hcp metallic silver in P6_3/mmc by DFT-PBEsol => compression modulus 119 GPa [experimental value: Ag (Fm-3m): bulk modulus = 100 GPa (approximate value)]
orthorhombic perovskite VNaF3 by r²SCAN+U => calculated band gap 2.6 eV
FeMn2As in Cmcm by DFT-r2SCAN => largest local moment 3.82 Bohr magnetons, saturation magnetisation μ_0M_s 0.00 T, magnitude of the spin polarisation P at the Fermi energy 0.0 %, lowest energy among non-FM spin configurations, referenced to FM -113 meV per magnetic atom
ThTeO5 in Immm by an optimally tuned hybrid (PBE-based, with a spin-orbit correction) => calculated direct–fundamental bandgap difference (optimally tuned hybrid functional) 0.25 eV
Ga4Sr in I4/mmm by DFT-PBE => calculated band gap 0.0 eV
brannerite-type MgV2O6 in C2/m by DFT-r2SCAN (remark: the crystal is unstable) => energy released on reaction with ice 0.11 eV per molecule
AgLa in Pm-3m by DFT-PBEsol (remark: without LO-TO splitting) => top zone-centre optical mode 103 cm⁻¹
Al2GaAs2Sb in I-4m2 by PET-OMat-S (machine-learned potential) => E_form -0.3 eV atom⁻¹
pyrite-type SiP2 in Pa-3 by DFT-r2SCAN => mass density 3.19 g/cc, decomposition energy (negative if stable) 14 meV atom⁻¹, E_coh per atom 3.96 eV atom⁻¹, N(EF) 0.12 per eV per atom
RhOF in Pmmn by r²SCAN+rVV10 => mass density 6.72 g/cc, E_coh per atom 4.46 eV atom⁻¹
PbGe2Br3Cl3 in P1 by DFT-r2SCAN => optical dielectric constant 4.45
crystal of GaAs with zinc doping of 10^20.44 per cm³, thermally annealed at 550 °C following 1000 °C growth at anion share 0.55 under hydrogen at 10^−1 bar by r²SCAN (remark: in holes, at the solubility limit) => common logarithm of the doping limit per cubic centimetre 20.77
YRbS2 in R-3m by WC => second-order elastic constant C33 82.89 GPa, second-order elastic constant C44 28.13 GPa, Poisson's ratio νH in the Hill approximation 0.240, isotropic aggregate VP 4.785 km s⁻¹, transverse wave speed cT in a polycrystalline solid 2.800 km s⁻¹, Debye temperature derived from elastic moduli 309.6 K
zinc-blende germanium carbide by DFT-r2SCAN => mass density 5.90 g/cc, E_coh per atom 5.38 eV atom⁻¹
RuYSi in Pnma by PBEsol, at 300 K with vibrations => mean atomic volume at T = 300 K from the PBEsol functional with lattice vibrations 17.60 Å³ per atom
disodium selenate in I-42d by DFT-PBE => calculated band gap 3.5 eV
InAgGeSe4 in I-4 by DFT-r2SCAN => cell volume per atom 27 Å³ per atom
MgCu2Si2 in I4/mmm by DFT-PBEsol => mass density 4.67 g/cc, N(EF) 0.32 per eV per atom
hcp Y in P63/mmc, +0.75% biaxial strain in the (11-20) plane by DFT-PBE => cell volume per atom 33 Å³ per atom [experimental value: unstrained Y (P63/mmc): volume = 33.79 Å³/atom (diffraction)]
Y3H2S3 in I4/mmm by r²SCAN+rVV10 => solar absorptivity of a planar surface 71 %, −Re(ε)/Im(ε) at a wavelength of 633 nm 0.00, optical reflectivity at a wavelength of 633 nm 11 %
lithium monoboride in P6_3/mmc by DFT-PBE => E_form -0.2 eV atom⁻¹
TiSi2C3 in I-4m2, +1% biaxial strain in the (001) plane by DFT-PBE => directional harmonic mean hole mass ⟨1/mh*⟩⁻¹ 0.740 m0, strain energy Es 2.121 meV atom⁻¹, average in-plane stress (tensile positive) 3.214 GPa
Hg2RbAsBr2 in P-4m2 by DFT-r2SCAN => r2SCAN electronic dielectric constant 6.70
Pt6NiSi in Fm-3m by DFT-r2SCAN => largest local moment 1.16 Bohr magnetons, saturation magnetisation μ_0M_s 0.00 T, magnitude of the spin polarisation P at the Fermi energy 0.0 %, lowest energy among non-FM spin configurations, referenced to FM -5 meV per magnetic atom